r2SCAN+rVV10 gives TbKGeS4 in P2_1 a mean on-site force constant Φ_ii of K of 25 N/m, a mean on-site force constant Φ_ii of Tb of 125 N/m, a mean on-site force constant Φ_ii of Ge of 287 N/m and a mean on-site force constant Φ_ii of S of 130 N/m.

r2SCAN predicts that Y4FeGa6Ge6 in Im-3m has an average Bader volume of Y of 15.3 Å³, an average Bader volume of Fe of 13.6 Å³, an average Bader volume of Ga of 18.6 Å³ and an average Bader volume of Ge of 21.9 Å³.

HISS gives AuInTe2 in P21 a theoretical largest eigenvalue gap in the neighborhood of the Fermi level of 0.935 eV and a theoretical E_gap (HOMO-LUMO) of 0.935 eV.

HSE06 gives Sc incorporated on the Y sublattice in InRh2Y2 in C2/m (1-in-12 replacement) a substitutional energy of 0.18 eV.

When Zr3N4 (I-43d) is measured, the band gap is 1.6 eV (cubic (c-Zr3N4)). LC-ωPBE predicts that cubic zirconium(IV) nitride (r2SCAN-optimized structure) has a theoretical VBM–CBM gap of 6.31 eV.

r2SCAN predicts that Ni-Ti glass (50 at.% Ti, balance Ni) (remark: a learned potential made the glass) has a Kubo-Greenwood resistivity at 300 K of 213 uOhm cm.

In experiments on CoGe (P213), the Debye temperature is 403 K (calorimetric, T^3 term of the low-temperature heat capacity). r2SCAN predicts that monoclinic cobalt monogermanide has a highest phonon frequency ω_max of 388 cm⁻¹, a phonon band center of 197 cm⁻¹, an equivalent Debye temperature for the first phonon frequency moment of 377 K, a largest gap in the phonon spectrum of 0 cm⁻¹, a zero-point energy correction of 36.6 meV atom⁻¹ and a constant-volume specific heat capacity at 298 K of 0.349 J g⁻¹ K⁻¹.

PBEsol predicts that the (100) surface of VFe in I4/mcm has a specific surface energy of 2.71 J/m^2.

HSE06 gives MoKF7 in R3 a theoretical VBM–CBM gap of 5.33 eV.

Measurements on Ba3Y4O9 (R3) find a = 6.11, c = 25.187 Å (293 K, X-ray and neutron powder diffraction). r2SCAN predicts that Ba3Y4O9 in R3 has an a-axis lattice constant of 6.096 angstrom, a c-axis lattice parameter of 25.44 angstrom, a D_calc of 5.546 g/cm³, a mean distance to the closest neighbouring atom of 2.311 angstrom and a mean bond length at the Y site for 6-fold coordination of 2.286 angstrom.

r2SCAN+rVV10 gives C18H16Cl4N2O2 in P-1 a C 2p electron count per atom (filled states) of 2.7, a C 2p-band center vs. VBM (occupied states) of -5.35 eV, a H 1s electron count per atom (filled states) of 0.7, a H 1s-band center vs. VBM (occupied states) of -5.82 eV, an O 2p electron count per atom (filled states) of 4.6 and an O 2p-band center vs. VBM (occupied states) of -5.04 eV.

r2SCAN+rVV10 predicts that the ordered Bi2Se0.5S2.5(001) surface in C2/m (top layer half a plane of S, then S and Bi) has a theoretical E_g(surface) of 0.72 eV.

HSE06 predicts that ThPbK2S4 in P2/m has a theoretical smallest direct gap of 2.79 eV, a theoretical band gap with SOC of 2.48 eV and a theoretical direct band gap with SOC of 2.77 eV.

r2SCAN+rVV10 predicts that amorphous Ti0.5Hf0.33Al0.17O1.92 (remark: a learned potential made the glass; this method failed its lab check; its conductivities tend to be low) has an Allen–Feldman thermal conductivity κ_AF at 300 K of 1.03 W/(m K) and a thermal diffusivity (300 K) of 0.388 mm²/s.

r2SCAN gives Cs3NaSi4 in Cmcm a Cs 5p electron count per atom (filled states) of 5.9, a Cs 5p-band center vs. VBM (occupied states) of -9.57 eV, a Si 3p electron count per atom (filled states) of 3.1 and a Si 3p-band center vs. VBM (occupied states) of -1.54 eV.

r2SCAN with HSE06 band edges gives a Hf vacancy in ordered Hf0.25Ti0.75O2 in P-1 an unpaired electron count at charge +2 of 0.00, an unpaired electron count at charge +1 of 1, an unpaired electron count at charge 0 of 0.00, an unpaired electron count at charge -1 of 1, an unpaired electron count at charge -2 of 0.00 and an unpaired electron count at charge -4 of 0.00.

r2SCAN predicts that KNa3H4 in I4/mmm has an atomic volume of 16.2 A^3/atom.

PBEsol0 predicts that ordered InP0.2As0.8 in Imm2 (remark: doubtful: the k-mesh, or the interpolation on it, may be too coarse) has a theoretical minimum direct energy gap of 0.949 eV.

r2SCAN predicts that the (101) surface of W4Tc in P42/mmc has a specific surface energy of 3.54 J/m^2.

HSE06 predicts that the (010) surface of Cu9O2(PO4)4(OH)2 in P-1 (ending in O over CuO, from the bulk band edges) has a CBM depth below vacuum of 4.57 eV.

r2SCAN gives FeHoC2 in Cc a maximum spin polarization of the current over all directions of 15 %, a maximum altermagnetic spin splitting of 0.84 eV, an average altermagnetic spin splitting of 0.181 eV and an energy gain of the most stable altermagnetic configuration over the lowest non-altermagnetic one of 4.6 meV per magnetic atom.

PBEsol gives GaMg2SbN4 in Pmc2_1 a theoretical VBM–CBM gap of 0.78 eV.

r2SCAN predicts that NiLaSi in P6_3/mmc has a Si 3p electron count per atom (filled states) of 3.1 and an occupied Si 3p band center relative to the Fermi level of -2.36 eV.

r2SCAN gives Ni2RhSi2 in C2/m an EFG V_zz (Rh) of 4.41 ×10²¹ V/m² and an electric field gradient asymmetry η at the rhodium nucleus of 0.46.